Calculations on Mn2FeSbO6 [Pc] with hybrid DFT (HSE06) yield a calculated E_gap of 2.60 eV. With DFT-PBEsol, we obtain for Ba2La2O5 [P2_1/c, no. 14] (+0.75% biaxial strain in the (001) plane) a calculated E_gap of 3.80 eV. Calculations on SrCoRhGe2 [I-4m2, no. 119] with DFT (r2SCAN) yield a calculated E_gap of 0.00 eV. With DFT (r2SCAN), we obtain for ScMoSi [Pnma, no. 62] a calculated E_gap of 0.00 eV. With hybrid DFT (HSE06), we obtain for MgLa2Li3Al4 [P-4m2] a calculated E_gap of 0.00 eV. With DFT (r2SCAN), we obtain for HfMnIr [Imma] a calculated E_gap of 0.00 eV. Calculations on Al2TeSCl2 [Cm, no. 8] with hybrid DFT (HSE06) yield a calculated E_gap of 3.15 eV. With hybrid DFT (HSE06), we obtain for CaLa2Ga4As4O2 [P-3m1] a calculated E_gap of 1.10 eV. Calculations on chalcopyrite manganese germanium phosphide (on the r2SCAN structure) with PBE0 yield a calculated E_gap of 2.50 eV. Calculations on GeSn2Zn3O6 [P4mm, no. 99] with hybrid DFT (HSE06) yield a calculated E_gap of 2.26 eV. With hybrid DFT (HSE06), we obtain for K3LuSi2O7 [P6_3/mmc, no. 194] a calculated E_gap of 5.21 eV. With hybrid DFT (HSE06), we obtain for barium tetragermanate [P-6c2, no. 188] a calculated E_gap of 4.92 eV. With vdW-DF3-opt1, we obtain for Ca5Pt2 [C2/c, no. 15] a calculated E_gap of 0.00 eV. Calculations on NaGeO6I [P312, no. 149] with sX-LDA yield a calculated E_gap of 5.27 eV. With GW (G0W0 from r2SCAN), we obtain for tricalcium divanadate [C2/m, no. 12] (-2.25% uniaxial strain along [010], other dimensions held) a calculated E_gap of 5.82 eV. Experimentally, unstrained Ca3V2O8 (R3c) has an optical gap of 3.55 eV (powder, UV-vis diffuse reflectance onset). With r2SCAN+D3(BJ), we obtain for ZrI2Br [Amm2] a calculated E_gap of 0.28 eV. With an optimally tuned hybrid with spin-orbit coupling, we obtain for CdGeTe2 [P3m1, no. 156] a calculated E_gap of 1.35 eV. Calculations on LaNi [Cmcm] with DFT-PBEsol yield a calculated E_gap of 0.00 eV. Measurements on LaNi (Cmcm) find a band gap of 0 eV (a metal, no gap). With hybrid DFT (HSE06), we obtain for CrTi4S8 [R-3m] a calculated E_gap of 0.00 eV. With hybrid DFT (HSE06), we obtain for Hf5TaAg2 [P-4m2] a calculated E_gap of 0.00 eV. Calculations on dysprosium sesquioxide [R-3c, no. 167] with hybrid DFT (HSE06) (remark: 4f levels left out) yield a calculated E_gap of 5.81 eV. Experiment gives Dy2O3 (Ia-3) a band gap of 4.9 eV. With HSE06+D3, we obtain for Rb2AgPS4 [P-1, no. 2] a calculated E_gap of 3.49 eV. Experiment gives it a band gap of 2.6 eV (298 K, diffuse reflectance). Calculations on PuOTe [P4/nmm, no. 129] with hybrid DFT (HSE06) yield a calculated E_gap of 0.00 eV. Calculations on manganese tetraboride [Pnnm, no. 58] with hybrid DFT (HSE06) yield a calculated E_gap of 0.00 eV. Calculations on Sr3Sc2Bi4 [C2/m, no. 12] with hybrid DFT (HSE06) yield a calculated E_gap of 0.86 eV. Calculations on NbCoSi [F-43m, no. 216] (+4.5% uniaxial strain along [111], other dimensions held) with hybrid DFT (HSE06) yield a calculated E_gap of 1.53 eV. With hybrid DFT (HSE06), we obtain for LiYMgTe3 [P6_322, no. 182] a calculated E_gap of 2.00 eV. Calculations on Mg2PtNpO8 [Cmmm, no. 65] with hybrid DFT (HSE06) yield a calculated E_gap of 0.79 eV. With hybrid DFT (HSE06), we obtain for C22H16Cd2N6O8 [P-1, no. 2] a calculated E_gap of 2.81 eV. Calculations on Ba4CoFeN4 [P21/m] with DFT (r2SCAN) yield a calculated E_gap of 0.19 eV. Calculations on As2OS2 [C2/m, no. 12] with DD-PBE0 yield a calculated E_gap of 2.02 eV. Calculations on ordered Ba0.5Ca0.5Ir2 [F-43m, no. 216] with DFT (r2SCAN) yield a calculated E_gap of 0.00 eV.